formula & space group & case & lab value & theory & remark & highest-frequency Γ mode without LO–TO splitting [cm^-1] \\
\hline
Cs3Mg2Cl7 & I4/mmm & - & - & r2SCAN+rVV10 & without LO-TO splitting & 297 \\
Y2IrIn & P4/mmm & - & - & PBEsol & without LO-TO splitting & 185 \\
ordered Hf$_{0.5}$Ti$_{1.5}$SiC$_3$ & P3m1 & +1.5% biaxial strain in the (0001) plane, other dimensions held & - & PBEsol & without LO-TO splitting & 771 \\
Au$_3$Ag$_2$ & Immm & - & - & SevenNet-0 (machine-learned potential) & without LO-TO splitting & 119 \\
BaSrSn2N4 & I-4 & -1% uniaxial strain along [110] & - & r2SCAN & without LO-TO splitting & 677 \\
YSc$_3$O$_6$ & P2$_1$/m & - & - & r2SCAN & without LO-TO splitting & 681 \\
Rb$_2$ThCl$_4$IBr & Cm & - & - & r2SCAN & without LO-TO splitting & 290 \\
LaNbO$_4$ (lanthanum niobate) & P2/c & - & LaNbO4 (monoclinic fergusonite, C2/c): highest zone-centre phonon 803.4 cm⁻¹ (powder, 300 K, Raman spectroscopy) & r2SCAN & without LO-TO splitting & 788 \\
cubic zirconium oxysulfide & - & - & - & r2SCAN & without LO-TO splitting & 579 \\
Cs$_2$CaCd$_2$S$_4$ & C2/m & - & - & PBEsol & without LO-TO splitting & 293 \\
Al4AsSb3 & Amm2 & at 1 GPa & - & PBEsol & without LO-TO splitting & 354 \\
Mg$_2$Zn$_5$STe$_6$ & R3m & - & - & r2SCAN & without LO-TO splitting & 372 \\
CuNiCo4 & F-43m & on the lattice of TiNiCo4 & - & r2SCAN & without LO-TO splitting & 429 \\
M'-type europium orthotantalate & - & - & - & r2SCAN & without LO-TO splitting & 795 \\
TiIr$_3$O$_8$ & R$\bar{3}$ & - & - & PET-MAD-S 1.6 (machine-learned potential) & without LO-TO splitting & 634 \\
Cs$_2$SeI$_4$ & I4/mmm & +1.5% biaxial strain in the (001) plane & - & r2SCAN+D4 & without LO-TO splitting & 136 \\
PtSi4C4Sn & P3m1 & - & - & HSE06 & without LO-TO splitting & 928 \\
marcasite-type ruthenium diarsenide & Pnnm & - & - & r2SCAN & without LO-TO splitting & 302 \\
ZnCl$_2$ (zinc dichloride) & - & ultrathin sheet, -0.75% biaxial strain in its plane & - & r2SCAN & without LO-TO splitting & 284 \\
Ni$_2$In & Fd$\bar{3}$m & on the lattice of Cu2In & - & r2SCAN & without LO-TO splitting & 272 \\
CdMg$_2$STe$_2$ & C222 & - & - & vdW-DF & without LO-TO splitting & 300 \\
ZnAl$_2$B$_6$ & P6/mmm & - & - & PBEsol & without LO-TO splitting & 950 \\
CrFePt6 & No. 123 & - & - & PET-OMat-S (machine-learned potential) & without LO-TO splitting & 213 \\
stannite copper cadmium germanium selenide & I$\bar{4}$2m & - & Cu2CdGeSe4 (Pmn21): highest zone-centre phonon 277 cm⁻¹ (powder, 295 K, micro-Raman) & r2SCAN & without LO-TO splitting & 264 \\